Computed values

Crystal & Symmetry & System & Theory & Remark & Highest optical phonon frequency at Γ [cm⁻¹] & experimental value \\
\hline
In$_7$P$_3$As$_4$ & R3m, #160 & - & r2SCAN & without LO-TO splitting & 326 & - \\
ScZrRuGa & P4mm & - & PBEsol & without LO-TO splitting & 277 & - \\
KLaW$_2$O$_8$ (potassium lanthanum tungstate) & I$\bar{4}$, #82 & - & r2SCAN & without LO-TO splitting & 935 & - \\
Ag$_2$F$_3$ & C2/c, #15 & - & r2SCAN & without LO-TO splitting & 439 & - \\
Y4Ti4Pb3Ge & I4mm & - & PET-OMat-S (machine-learned potential) & without LO-TO splitting & 218 & - \\
TlSe-type InGaTe$_2$ & I4/mcm, #140 & (110) biaxial strain, ε = +1% & r2SCAN & without LO-TO splitting & 223 & - \\
La$_6$IrO$_{12}$ & R$\bar{3}$, #148 & [0001] axis strained uniaxially by +0.8% & r2SCAN & without LO-TO splitting & 668 & - \\
Ba$_2$HgS$_3$ & Pnma, #62 & - & r2SCAN+rVV10 & without LO-TO splitting & 290 & - \\
SrBi$_2$S$_4$ & R$\bar{3}$m, #166 & - & rVV10 & without LO-TO splitting & 255 & - \\
GdWO4Cl & C2/m & - & r2SCAN & without LO-TO splitting & 996 & - \\
Ti$_2$PtPdGa$_2$ & P$\bar{6}$m2, #187 & P = 12 GPa & HSE06 & without LO-TO splitting & 333 & - \\
RbZn$_4$P$_3$ & P4/mmm, #123 & - & r2SCAN & without LO-TO splitting & 320 & - \\
B20 nickel monosilicide & - & - & r2SCAN & without LO-TO splitting & 389 & NiSi (Pnma): highest zone-centre phonon = 398 cm⁻¹ (film, Raman scattering at room temperature) \\
B2 LiPd & - & - & HSE06 & without LO-TO splitting & 361 & - \\
Mg2HgCdSe4 & P3m1 & - & MACE-MPA-0 (machine-learned potential) & without LO-TO splitting & 293 & - \\
CsInS$_2$ & C2/c, #15 & fixed CsGaS$_2$ cell & r2SCAN & without LO-TO splitting & 362 & - \\
PtGe$_2$ (platinum digermanide) & Pnnm, #58 & - & r2SCAN & without LO-TO splitting & 253 & - \\
MgIr$_2$Sn$_2$ & P$\bar{3}$m1, #164 & (11$\bar{2}$0) in-plane biaxial strain of +1.5%, no out-of-plane cell relaxation & PET-OMat-S (machine-learned potential) & without LO-TO splitting & 273 & - \\
15R-zinc sulfide & - & (0001) biaxial strain, ε = +1.6% & PBEsol & without LO-TO splitting & 332 & unstrained ZnS (F-43m): highest zone-centre phonon = 277.5 cm⁻¹ (16 K, Raman scattering) \\
C11b Ti$_2$Pd & - & - & vdW-DF-cx & without LO-TO splitting & 314 & - \\
CsScS$_2$ & P6$_3$/mmc, #194 & [1$\bar{1}$00] axis strained uniaxially by -4.5% & HISS & without LO-TO splitting & 399 & - \\
MgZnSeTe & I2$_1$2$_1$2$_1$, #24 & P = 8 GPa & HSE06 & without LO-TO splitting & 334 & - \\
HgSnS & P2$_1$/m, #11 & - & PBEsol & without LO-TO splitting & 239 & - \\
MnPt$_3$Ni$_4$ & P4/mmm, #123 & - & PET-OMat-S (machine-learned potential) & not the ground state; without LO-TO splitting & 254 & - \\